Computed values

Ba2CrTiSe6 (space group P-3m1)
functional: r²SCAN+rVV10
remark: without LO-TO splitting
highest zone-center phonon: 275 cm⁻¹

Ba3Cu2O5 (space group Immm)
functional: MACE-MPA-0 (machine-learned potential)
remark: without LO-TO splitting
highest zone-center phonon: 448 cm⁻¹

α-Al2O3 (space group R-3c)
functional: r2SCAN
remark: without LO-TO splitting
highest zone-center phonon: 758 cm⁻¹
experimental value: highest zone-centre phonon 751 cm⁻¹ (corundum, ceramic, Raman backscattering)

C26H20CoN10S2 (space group C2/m)
functional: r²SCAN+rVV10
remark: without LO-TO splitting
highest zone-center phonon: 3275 cm⁻¹

CaLaON (space group P4/mmm)
functional: r2SCAN
remark: without LO-TO splitting
highest zone-center phonon: 354 cm⁻¹

ZnSiAsSb (space group Cc)
functional: r2SCAN
remark: without LO-TO splitting
highest zone-center phonon: 372 cm⁻¹

W5Nb3 (space group Pm)
functional: MACE-MPA-0 (machine-learned potential)
remark: without LO-TO splitting
highest zone-center phonon: 204 cm⁻¹

KTiF5 (space group Immm)
functional: LDA
remark: without LO-TO splitting
highest zone-center phonon: 681 cm⁻¹